Formula  Space group  Method  Result  experiment
Li3ScNp2Se6  C2/m  r2SCAN shifted to the HSE06 gap  refractive index extrapolated to infinite wavelength 2.65; ion-clamped dielectric constant 7.02; index of refraction at 589 nm 3.04; long-wavelength birefringence 0.415; birefringence (λ = 589 nm) 0.686; direct-transition absorption onset at α = 1 × 10⁴ cm⁻¹ 1.69 eV  -
GaUCl<sub>6</sub>  C2/m  r2SCAN+rVV10 shifted to the HSE06 gap  refractive index extrapolated to infinite wavelength 2.07; ion-clamped dielectric constant 4.27; index of refraction at 589 nm 2.35; long-wavelength birefringence 0.275; birefringence (λ = 589 nm) 0.686; direct-transition absorption onset at α = 1 × 10⁴ cm⁻¹ 2.29 eV  -
Ba<sub>3</sub>CrTi<sub>2</sub>O<sub>9</sub>  C2/m  r2SCAN+U shifted to the HSE06 gap  refractive index extrapolated to infinite wavelength 2.35; ion-clamped dielectric constant 5.53; index of refraction at 589 nm 2.57; long-wavelength birefringence 0.118; birefringence (λ = 589 nm) 0.321; direct-transition absorption onset at α = 1 × 10⁴ cm⁻¹ 2.19 eV  -
GdFeO3-type YTiO<sub>3</sub>  -  r2SCAN+U shifted to the HSE06 gap  refractive index extrapolated to infinite wavelength 2.21; ion-clamped dielectric constant 4.89; index of refraction at 589 nm 2.43; long-wavelength birefringence 0.099; birefringence (λ = 589 nm) 0.236; direct-transition absorption onset at α = 1 × 10⁴ cm⁻¹ 2.38 eV  electronic permittivity = 3.5 (along c, 25 K, far-infrared ellipsometry)
Zn3AsIBr2  Pm  r2SCAN+rVV10 shifted to the HSE06 gap  refractive index extrapolated to infinite wavelength 2.24; ion-clamped dielectric constant 5.02; index of refraction at 589 nm 2.38; long-wavelength birefringence 0.065; birefringence (λ = 589 nm) 0.106; direct-transition absorption onset at α = 1 × 10⁴ cm⁻¹ 2.69 eV  -
Rb<sub>2</sub>KWS<sub>4</sub>  I-4  r2SCAN+rVV10 shifted to the HSE06 gap  refractive index extrapolated to infinite wavelength 2.07; ion-clamped dielectric constant 4.28; index of refraction at 589 nm 1.94; long-wavelength birefringence 0.010; birefringence (λ = 589 nm) 0.229; direct-transition absorption onset at α = 1 × 10⁴ cm⁻¹ 1.74 eV  -
CaZnBr<sub>4</sub>  Cmcm  r2SCAN+rVV10 shifted to the HSE06 gap  refractive index extrapolated to infinite wavelength 1.83; ion-clamped dielectric constant 3.34; index of refraction at 589 nm 1.86; long-wavelength birefringence 0.040; birefringence (λ = 589 nm) 0.042; Abbe number V<sub>d</sub> 32  -
Cs<sub>3</sub>Y<sub>2</sub>ScS<sub>6</sub>  C2/m  r2SCAN+rVV10 shifted to the HSE06 gap  refractive index extrapolated to infinite wavelength 2.21; ion-clamped dielectric constant 4.87; index of refraction at 589 nm 2.32; long-wavelength birefringence 0.057; birefringence (λ = 589 nm) 0.075; Abbe number V<sub>d</sub> 14  -
Li<sub>4</sub>CuWO<sub>6</sub>  C2  r2SCAN shifted to the HSE06 gap  refractive index extrapolated to infinite wavelength 1.99; ion-clamped dielectric constant 3.96; index of refraction at 589 nm 2.04; long-wavelength birefringence 0.153; birefringence (λ = 589 nm) 0.176; Abbe number V<sub>d</sub> 30  -
Cs<sub>4</sub>H<sub>2</sub>BrCl  P2/m  r2SCAN+rVV10 shifted to the HSE06 gap  refractive index extrapolated to infinite wavelength 1.64; ion-clamped dielectric constant 2.69; index of refraction at 589 nm 1.67; long-wavelength birefringence 0.007; birefringence (λ = 589 nm) 0.009; Abbe number V<sub>d</sub> 27  -
PdTeO3  P21/m  r2SCAN+rVV10 shifted to the HSE06 gap  refractive index extrapolated to infinite wavelength 2.30; ion-clamped dielectric constant 5.27; index of refraction at 589 nm 2.43; long-wavelength birefringence 0.145; birefringence (λ = 589 nm) 0.191; direct-transition absorption onset at α = 1 × 10⁴ cm⁻¹ 2.82 eV  -
RbScCl<sub>4</sub>  Pbcn  r2SCAN+rVV10 shifted to the HSE06 gap  refractive index extrapolated to infinite wavelength 1.64; ion-clamped dielectric constant 2.69; index of refraction at 589 nm 1.67; long-wavelength birefringence 0.021; birefringence (λ = 589 nm) 0.024; Abbe number V<sub>d</sub> 34  -
BaCuCrF<sub>7</sub>  C2  r2SCAN+U shifted to the HSE06 gap  refractive index extrapolated to infinite wavelength 1.55; ion-clamped dielectric constant 2.41; index of refraction at 589 nm 1.57; long-wavelength birefringence 0.018; birefringence (λ = 589 nm) 0.018; Abbe number V<sub>d</sub> 63  -
Na3BiPu2Se6  C2/m  r2SCAN+rVV10 shifted to the HSE06 gap  refractive index extrapolated to infinite wavelength 2.42; ion-clamped dielectric constant 5.85; index of refraction at 589 nm 2.55; long-wavelength birefringence 0.189; birefringence (λ = 589 nm) 0.248; direct-transition absorption onset at α = 1 × 10⁴ cm⁻¹ 2.79 eV  -
Rb2CN2  C2/m  r2SCAN shifted to the HSE06 gap  refractive index extrapolated to infinite wavelength 1.71; ion-clamped dielectric constant 2.92; index of refraction at 589 nm 1.74; long-wavelength birefringence 0.386; birefringence (λ = 589 nm) 0.427; Abbe number V<sub>d</sub> 30  -
SrMoF7  P21  r2SCAN+U shifted to the HSE06 gap  refractive index extrapolated to infinite wavelength 1.67; ion-clamped dielectric constant 2.80; index of refraction at 589 nm 1.71; long-wavelength birefringence 0.029; birefringence (λ = 589 nm) 0.032; direct-transition absorption onset at α = 1 × 10⁴ cm⁻¹ 2.27 eV  -